Calculated properties

compound	symmetry	case	functional	remark	result	experimental value
Pd3Co2In2	C2/m	-	PBEsol+SOC	-	largest single-site spin moment (m_max) 1.535 μB; magnitude of the largest atomic orbital magnetic moment 0.091 μB	-
Na2VS2F	C2/m	-	r2SCAN	-	largest single-site spin moment (m_max) 1.664 μB	-
2H-CuCrO2	-	+1.5% (0001) biaxial strain	TM	-	largest single-site spin moment (m_max) 2.831 μB	CuCrO2 (R-3m): ordered moment 2.8 μB (for Cr, give or take 0.2, the largest moment of an elliptical helix, at 5 K, by neutron diffraction, on a single crystal)
Cu2FeSiS4	Pmn21	90-degree spiral spin configuration	HSE06	-	largest single-site spin moment (m_max) 3.443 μB	Cu2FeSiS4 (Pmn21): ordered moment 2.9 μB (for Fe, give or take 0.1, at 2 K, by neutron diffraction, on a powder)
CuCl3	C2/m	-	rVV10	not the ground state	largest single-site spin moment (m_max) 0.713 μB	-
Ag5Co2S4Br	Imm2	-	HSE06	-	largest single-site spin moment (m_max) 2.303 μB	-
calcite-type MnCO3	-	uniaxially strained by +2% along [0001]	r2SCAN	-	largest single-site spin moment (m_max) 4.566 μB; ΔE vs. the undeformed cell 0.993 meV/atom; uniaxial stress σ (positive in tension) 1.802 GPa	unstrained MnCO3 (calcite, R-3c): ordered moment 5 μB (for Mn)
AcCuTeO6	P312	+2.4% [11-20]/[0001] shear strain	PBEsol	-	largest single-site spin moment (m_max) 0.930 μB; ΔE vs. the undeformed cell 1.460 meV/atom; shear stress component 1.427 GPa	-
BiFeO3	P4mm	-1.2% uniaxial strain along [110]	r2SCAN+rVV10	-	largest single-site spin moment (m_max) 3.933 μB; ΔE vs. the undeformed cell 1.281 meV/atom; uniaxial stress σ (positive in tension) -2.508 GPa	unstrained BiFeO3 (R3c): ordered moment 3.8 μB (for Fe, approximate)
HNiOCl	R3m	-	PBEsol+SOC	-	largest single-site spin moment (m_max) 1.500 μB; magnitude of the largest atomic orbital magnetic moment 0.133 μB	-
Na2FeSnS4	Fmm2	in the Ag2FeSnS4 lattice	HSE06	-	largest single-site spin moment (m_max) 3.398 μB	-
MnS6F2	C2/m	FM	PBEsol+U+SOC	-	largest single-site spin moment (m_max) 4.642 μB; magnitude of the largest atomic orbital magnetic moment 0.002 μB	-
Sr2RuFeO6	C2/m	+1% uniaxial deformation along [100], cell otherwise fixed	r2SCAN	doubtful: two programs disagree under PBEsol	largest single-site spin moment (m_max) 3.998 μB; ΔE vs. the undeformed cell 1.088 meV/atom	-
K2CuC2O6	Fdd2	pressure: 6 GPa	HISS	-	largest single-site spin moment (m_max) 0.775 μB	-
Co2PdCu2	C2/m	spins parallel	OFR2	-	largest single-site spin moment (m_max) 1.729 μB	-
HoSI	Pmmn	two-dimensional crystal, 1L	LDA (VWN)	-	largest single-site spin moment (m_max) 3.727 μB	-
FeSi	P63/mmc	starting from the wurtzite structure	HSE06	-	largest single-site spin moment (m_max) 2.477 μB	-
Sm3S4	I-43d	on the lattice of La3S4	HSE06	-	largest single-site spin moment (m_max) 5.304 μB	-
Ga2FeAsS3	Cm	-	HSE06	not the ground state	largest single-site spin moment (m_max) 3.837 μB	-
KPuCO5	P63/mmc	-	PBEsol+SOC	-	largest single-site spin moment (m_max) 2.975 μB; magnitude of the largest atomic orbital magnetic moment 2.164 μB	-
Cd3MnTe4	R3m	AFM stacking of FM (0001) layers	LDA	-	largest single-site spin moment (m_max) 4.487 μB	-
Tl2MnSnTe4	I-42m	+2% (001) biaxial strain	PBEsol	-	largest single-site spin moment (m_max) 3.972 μB; ΔE vs. the undeformed cell 2.982 meV/atom; average in-plane stress (σxx + σyy)/2 (tensile > 0) 0.844 GPa	-
V2O2IBr3	P1	-	HISS	-	largest single-site spin moment (m_max) 0.862 μB	-
KErS2	R-3m	-	HSEsol	not the ground state	largest single-site spin moment (m_max) 2.996 μB	-